{"compound": "Sc2FeRh5B2", "space_group": "P4/mbm, no. 127", "method": "DFT (r2SCAN)", "site moments (Sc) [μB]": -0.05, "site moments (Fe) [μB]": 3.47}
{"compound": "zinc-blende CdTe", "space_group": "F-43m", "system": "O on Te's site, in the growth that favours it most", "method": "r²SCAN+rVV10 with HSE06 band edges", "formation energy with Fermi level at valence band top (charge 0) [eV]": 1.20, "formation energy with Fermi level at valence band top (charge -1) [eV]": 2.81, "formation energy with Fermi level at valence band top (charge -2) [eV]": 4.82}
{"compound": "CrFeAs2", "space_group": "Pnnm, no. 58", "system": "j: 1.3, double counting: fixed, bands: r2scan, kelvin: 600", "method": "r²SCAN+DMFT at 600 K with J = 1.3 eV and a fixed double counting", "resistivity's change with a tenth of the assumed scattering rate [%]": 1, "paramagnet's power factor at 600 K by DMFT [μW/(cm K²)]": 0.5, "paramagnet's electronic thermal conductivity at 600 K by DMFT [W/(m K)]": 8.2}
{"compound": "PdBi2", "space_group": "I4/mmm", "method": "optB86b-vdW", "density [g/cm³]": 11.76, "energy above competing phases [meV/atom]": 23, "states at Fermi level [per eV per atom]": 0.43, "experimental value": "density 11.87 g/cm³ (β, X-ray density)"}
{"compound": "silicon (Si)", "system": "defect pair of a substitutional Zn atom and a substitutional C atom", "method": "hybrid DFT (HSE06)", "net spin moment (charge 0) [μB]": 2, "net spin moment (charge -1) [μB]": 1, "net spin moment (charge -2) [μB]": 0}
{"compound": "zinc (Zn)", "space_group": "C2/m, no. 12", "method": "DFT (r2SCAN)", "interband ε2 (0.5 eV)": 28, "interband ε2 (0.75 eV)": 10, "interband ε2 (1 eV)": 18, "interband ε2 (1.25 eV)": 26, "interband ε2 (1.5 eV)": 36, "interband ε2 (2 eV)": 55}
{"compound": "NiWO4", "space_group": "P2/c", "method": "r²SCAN+U", "bulk modulus [GPa]": 175, "experimental value": "bulk modulus 137 GPa (monoclinic wolframite, powder, high-pressure synchrotron XRD)"}
{"compound": "MgAuIn2", "space_group": "Cmcm, no. 63", "method": "DFT (r2SCAN)", "unscreened plasma energy of free electrons [eV]": 5.85, "least unscreened plasma energy over polarisations [eV]": 4.94, "lowest plasmon [eV]": 11.07, "plasmonic quality −ε1/ε2 at 633 nm": 0.45, "sunlight absorbed by an opaque piece [%]": 28, "daylight through a 10 nm film [%]": 12}